Calculations on Pnma GdScO3(100) on Pnma Bi2S3(100) with r²SCAN+rVV10 with HSE06 band edges (remark: 4f levels left out) yield a VBO (GdScO3 relative to Bi2S3) of -1.45 eV.

With HSE06, we obtain for BaAg2P4 (Fddd) a calculated E_gap of 0.0 eV.

Calculations on Ti7Bi3 (C2/m) with r2SCAN yield a total DOS at the Fermi energy calculated with SOC of 0.71 per eV per atom.

With r2SCAN, we obtain for Li2UTi2Se6 (C2/m) an intraband plasma frequency of 0.95 eV, a Fermi-surface rms average of vF of 1.56 ×10⁵ m/s, a minimum plasma energy ħω_p of 0.28 eV and a plasma frequency along the direction where it is highest of 1.21 eV.

Calculations on the complex formed by Cl incorporated on the O sublattice and H at an interstitial site in monoclinic zirconia with HSE06 (remark: at or just beyond a band edge in HSE06) yield a (-1/-2) defect level above the top of the valence band of 5.21 eV and a (-1/-2) defect level below the bottom of the conduction band of 0.00 eV.

With vdW-DF-cx, we obtain for Bi2O2Se (bismuth oxyselenide) (I4/mmm) a formation enthalpy of -1.1 eV/atom. When it is measured, the formation enthalpy is -437.7 kJ/mol (298 K, temperature dependence of measured decomposition pressure).

With r²SCAN+rVV10, we obtain for C8H6Cl2HgN4 (P2/c) an elastic tensor component C11 of 50.9 GPa, an elastic tensor component C12 of 11.5 GPa, an elastic tensor component C13 of 13.8 GPa, an elastic tensor component C22 of 30.4 GPa, an elastic tensor component C23 of 12.3 GPa and an elastic tensor component C33 of 28.6 GPa.

With r2SCAN, we obtain for TiMn6Ge6 (P6/mmm) a magnetic polarization J of 0.84 T and a P(EF) of 14 %.

Calculations on interstitial O in bixbyite In2O3 (Ia-3) with r²SCAN with HSE06 band edges yield an unpaired electron count at charge +2 of 0.00, an unpaired electron count at charge +1 of 1, an unpaired electron count at charge 0 of 0.00 and an unpaired electron count at charge -2 of 0.00.

Calculations on Sr3SiO (Imma) with r²SCAN and r²SCAN+rVV10 yield a high-frequency dielectric constant of 12.3, an ionic dielectric constant ε_ion of 17.0, an index of refraction of 3.51, a linear birefringence of 0.089, a reflectivity below the band gap of 0.309 and an electronic part of the polarisability (αel) of 23.8 Å³ per formula unit.

Calculations on the SbAsTe3(001) surface (P21/m) with r²SCAN+rVV10 yield a surface formation energy of 0.2 J/m^2.

With r²SCAN+rVV10, we obtain for ScNb4Te8 (P63/mmc) a cell volume per atom of 27 Å³/atom.

With r2SCAN, we obtain for YCo3Zn2 (P6/mmm) a number of electrons in occupied 4d states per Y atom of 2.5, a barycentre of the filled part of the Y 4d band referenced to the Fermi energy of -2.64 eV, a number of electrons in occupied 3d states per Co atom of 7.8, a barycentre of the filled part of the Co 3d band referenced to the Fermi energy of -2.37 eV, a number of electrons in occupied 3d states per Zn atom of 9.9 and a barycentre of the filled part of the Zn 3d band referenced to the Fermi energy of -7.64 eV.

Calculations on TaNbMo (I4mm) with r2SCAN yield a magnitude of e²qQ/h at the Nb site of 5.76 MHz, a max. NQR freq. (Nb) of 0.960 MHz, a zz component of the Mo electric-field-gradient tensor in its principal axis system of 0.32 ×10²¹ V/m², an EFG asymmetry (Mo) of 0.00, a magnitude of e²qQ/h at the Mo site of 0.168 MHz and a max. NQR freq. (Mo) of 0.050 MHz.

Calculations on La2Pt9Ga16 (Immm) with r2SCAN yield a zz component of the La electric-field-gradient tensor in its principal axis system of -7.08 ×10²¹ V/m², an EFG asymmetry (La) of 0.36, a magnitude of e²qQ/h at the La site of 35.3 MHz and a max. NQR freq. (La) of 7.46 MHz.

With SG4, we obtain for La2CuIn7 (P4mm) a DOS within ~0.4 eV of EF of 0.426 states/eV per atom.

Calculations on Ba2GaSn6 (Fm-3m) with r2SCAN yield a real part of the dielectric function at 633 nm of -2.2 and an imaginary part of the dielectric function at 633 nm of 28.

Calculations on As incorporated on the P sublattice in LaSi2P6 (Cmc21) (8b position, fractional coordinates 0.21, 0.12, 0.04, optimal growth conditions for forming the defect) with r²SCAN with HSE06 band edges (remark: further charges may be stable) yield an energy of defect formation with the Fermi level at the gap centre of -0.04 eV.

Calculations on CdZnSeS (R3m) (temp. 300 K) with r2SCAN yield a lattice thermal conductivity (kL) of 5.7 W/(m·K), an isotopically pure lattice thermal conductivity of 5.8 W/(m·K), a polycrystalline lattice thermal conductivity (100 nm grain size) of 2.9 W/(m·K), a phonon thermal diffusivity of 3.5 mm²/s, a constant-volume heat capacity of 1.63 MJ/(m³ K) and a heat-capacity-weighted relative anharmonic linewidth (% of phonon frequency) of 3.2.

With r2SCAN, we obtain for SrMgPaN3 (P21/m) a calculated E_gap of 2.3 eV.

With r²SCAN+rVV10, we obtain for orthorhombic CsPbCl3 (Pnma) an elastic tensor component C11 of 34.6 GPa, an elastic tensor component C12 of 16.9 GPa, an elastic tensor component C13 of 22.3 GPa, an elastic tensor component C22 of 45.6 GPa, an elastic tensor component C23 of 19.1 GPa and an elastic tensor component C33 of 23.6 GPa.

With r²SCAN shifted to the HSE06 gap, we obtain for TlHSeO3 (P-1) a n(0) of 1.97, a high-frequency dielectric constant of 3.87, a refractive index at 589 nm of 2.02, an optical birefringence (λ → ∞) of 0.094, a birefringence Δn at 589 nm of 0.097 and an Abbe value of 25.

Calculations on NaCaLaH6 (P3) with r2SCAN yield an energy separation ΔE to the next valence band of 0.00 eV.

Calculations on K3NaOs2O9 (P63/mmc) with HSE06 yield a calculated E_gap of 0.6 eV.